First-principles data

| Compound | Space group | System | measured | Theory | Remark | Result |
|---|---|---|---|---|---|---|
| BeZnS2 | P-4m2 | -3.6% uniaxial strain along [001], other dimensions held | - | GGA-PBEsol | - | directional harmonic mean hole mass ⟨1/m<sub>h</sub>*⟩⁻¹ 0.426 m₀; energy difference ΔE with respect to the unstrained lattice 10.17 meV per atom; applied uniaxial stress (σ > 0 for tension) -5.009 GPa |
| CuRbCl<sub>3</sub> | Pnma | - | - | r2SCAN meta-GGA | - | heat of formation -1.4 eV per atom |
| ordered Cs<sub>0.2</sub>K<sub>0.4</sub>Na<sub>0.4</sub>LuO<sub>2</sub> | R-3m | - | - | r²SCANh | - | calculated bandgap 3.8 eV |
| Ni<sub>2</sub>MgPr<sub>2</sub>(310) | P4/mbm | non-spin-polarized | - | r2SCAN meta-GGA | - | electron work function 3.2 eV |
| RuCoRe<sub>2</sub> | Pmm2 | - | - | r2SCAN meta-GGA | - | mass per unit volume 16.56 g/cc; energy relative to competing phases 42 meV per atom; E<sub>coh</sub> per atom 6.54 eV per atom; density of states at the Fermi energy 0.45 per eV per atom |
| ordered Sc<sub>0.5</sub>In<sub>0.5</sub>N | R3m | - | - | vdW-DF-cx | - | V/N 15 Å3/atom |
| tetragonal TiPbO<sub>3</sub> | - | pressure: 15 GPa | TiPbO3 (tetragonal, P4mm) at ambient pressure: highest zone-centre phonon 794 cm⁻¹ (single crystal, A1(LO3) mode, Raman) | GGA-PBEsol | without LO-TO splitting | maximum zone-center phonon frequency (no LO-TO splitting) 607 cm⁻¹ |
| Sr<sub>3</sub>Ge<sub>2</sub>N<sub>2</sub> | P2<sub>1</sub>/m | - | volume 22.34 Å³/atom (diffraction) | r2SCAN meta-GGA | - | V/N 22 Å3/atom |
| CdTe | - | uniaxial strain ε = -3% along [001] | unstrained CdTe (zincblende, F-43m): bulk modulus 42 GPa | GGA-PBEsol | - | compression modulus 43 GPa |
| YGa2 | P6/mmm | - | - | r²SCAN, for the best-conducting or the mean polarisation | - | E<sub>pl</sub> of the lowest plasmon mode (best-conducting or average polarization) 14.08 eV |
| Ac<sub>2</sub>SrS<sub>2</sub>F<sub>4</sub> | I4/mmm | - | - | r²SCAN+rVV10 | - | heat of formation -3.8 eV per atom |
| CaK<sub>2</sub>Si<sub>4</sub> | P2<sub>1</sub>/m | non-spin-polarized | - | r2SCAN meta-GGA | - | heat of formation -0.2 eV per atom |
| CdBeSi<sub>2</sub>P<sub>4</sub> | I-4 | - | - | GGA-PBE | without LO-TO splitting | maximum zone-center phonon frequency (no LO-TO splitting) 510 cm⁻¹ |
| AlB<sub>4</sub>O<sub>6</sub>N | P6<sub>3</sub>mc | - | - | HSE06 hybrid DFT | - | calculated lowest direct bandgap 9.74 eV |
| RbSb<sub>4</sub>O<sub>6</sub>I | P6/mmm | - | - | HSE06 hybrid DFT | - | V/N 24 Å3/atom |
| LuMn2O5 | Pbam | - | - | PBEsol+DMFT at 600 K | - | relative DMFT spectral weight of the magnetic ions at the poorer gap edge (taken as 0 for no gap or a gap set by a wide band) 33 %; average long-lived magnetic moment of the Mn atoms from DMFT 3.4 μ_B |
| CdTlF<sub>3</sub> | Amm2 | - | CdTlF3 (perovskite (cubic), Pm-3m): density 7.309 g/cm³ (298 K, X-ray) | r2SCAN meta-GGA | - | mass per unit volume 7.21 g/cc; energy relative to competing phases 6 meV per atom; E<sub>coh</sub> per atom 3.41 eV per atom |
| 6R-PbI<sub>2</sub> | - | - | PbI2 (2H, P-3m1): density 6.16 g/cm³ | rev-vdW-DF2 | - | mass per unit volume 5.41 g/cc; energy relative to competing phases 29 meV per atom |
| Nb-doped WS<sub>2</sub> (10^20.27 cm⁻³) grown at 900 °C with an anion share of 0.8 | - | - | - | VASP (PBEsol) | - | common logarithm of the number of holes per cubic centimeter 20.27; acceptor ionisation energy 0.110 eV; log₁₀ of the solute saturation concentration in cm⁻³ 20.81; dopant supersaturation -0.350 eV |
| CaCd2P2 | P-3m1 | - | - | r²SCAN+rVV10 | - | heat of formation -0.7 eV per atom |
| Be | P6<sub>3</sub>/mmc | - | shear modulus 147 GPa (isotropic), Young's modulus 293 GPa (polycrystal, commercial sheet), C11 292.3 GPa (single crystal, 298 K, adiabatic), C12 26.7 GPa (single crystal, 298 K, adiabatic), C13 14 GPa (single crystal, 300 K) | GGA-PBEsol | - | electronic density of states near the Fermi level (within about 0.2 eV) 0.059 states/eV per atom; polycrystalline shear modulus in the Voigt-Reuss-Hill approximation 159.1 GPa; isotropic Young's modulus in the Voigt–Reuss–Hill (VRH) scheme 334.7 GPa; second-order elastic constant C<sub>11</sub> 318.7 GPa; second-order elastic constant C<sub>12</sub> 31.24 GPa; second-order elastic constant C<sub>13</sub> 10.29 GPa |
| FeMn<sub>3</sub>Si | P2<sub>1</sub>3 | - | - | r2SCAN meta-GGA | - | mass per unit volume 6.42 g/cc; E<sub>coh</sub> per atom 3.98 eV per atom; density of states at the Fermi energy 0.44 per eV per atom |
| 2H-SnS<sub>2</sub> | - | biaxial ε<sub>∥</sub> = +0.5%, (0001) plane | - | DFT-LDA | - | lowest zone-centre optic mode frequency (negative when imaginary) 202.5 cm⁻¹ |
| HgICl | Pmm2 | - | - | HSE06+D3 | - | calculated lowest direct bandgap 1.90 eV; mass per unit volume 6.05 g/cc; energy relative to competing phases 38 meV per atom |
| La<sub>2</sub>O<sub>2</sub>Se | C2/m | - | - | r²SCAN+D4 | - | calculated bandgap 2.7 eV |
| CuNb<sub>10</sub>Ti | P4mm | - | - | r²SCAN with the coupling to phonons | - | linear specific heat coefficient at the r2SCAN level 94.47 mJ/(mol K²) |
| KTlCl4 | I41/a | - | - | r²SCAN+rVV10 | - | mass per unit volume 3.62 g/cc; energy relative to competing phases -13 meV per atom; E<sub>coh</sub> per atom 2.84 eV per atom |
| TiNb2N3 | P-6m2 | - | - | r2SCAN meta-GGA | - | ρ<sub>0λ</sub> within the basal plane 14.96 10⁻¹⁶ Ω m²; ρ<sub>0</sub> × λ (∥ c) 113.1 10⁻¹⁶ Ω m²; ν<sub>H</sub> 0.237; longitudinal wave velocity of the polycrystalline aggregate 8.865 km s⁻¹; shear sound speed (polycrystalline) 5.205 km s⁻¹; Debye characteristic temperature from elastic data 785.0 K |
| BeGeN<sub>2</sub> | P-3m1 | - | - | r²SCAN+rVV10 | - | mass per unit volume 4.72 g/cc; energy relative to competing phases 222 meV per atom; E<sub>coh</sub> per atom 4.99 eV per atom |
| GaAuCl<sub>4</sub> | I4/mcm | - | - | r2SCAN meta-GGA | - | principal EFG component V<sub>zz</sub> at Cl 27.59 10²¹ V/m²; Cl quadrupolar asymmetry parameter η<sub>Q</sub> 0.30; pure quadrupole resonance frequency of ³⁵Cl 27.65 MHz; magnitude of the quadrupole coupling constant (QCC) of ³⁵Cl 54.50 MHz |
| Cu<sub>2</sub>LaO<sub>4</sub> | C2/c | start: r²SCAN | - | G₀W₀@r²SCAN | - | CBM spin splitting (G0W0, r²SCAN starting point) 0.00 eV; quasiparticle spin splitting of the VB edge in r²SCAN-based G_0W_0 0.00 eV |
| ordered Mg<sub>0.5</sub>Hg<sub>0.5</sub>S | P-4m2 | - | - | PET-MAD-S 1.6 (machine-learned potential) | - | polycrystalline shear modulus in the Voigt-Reuss-Hill approximation 16.58 GPa; isotropic Young's modulus in the Voigt–Reuss–Hill (VRH) scheme 45.31 GPa; second-order elastic constant C<sub>11</sub> 85.54 GPa; second-order elastic constant C<sub>12</sub> 36.80 GPa; second-order elastic constant C<sub>13</sub> 50.49 GPa; second-order elastic constant C<sub>33</sub> 63.81 GPa |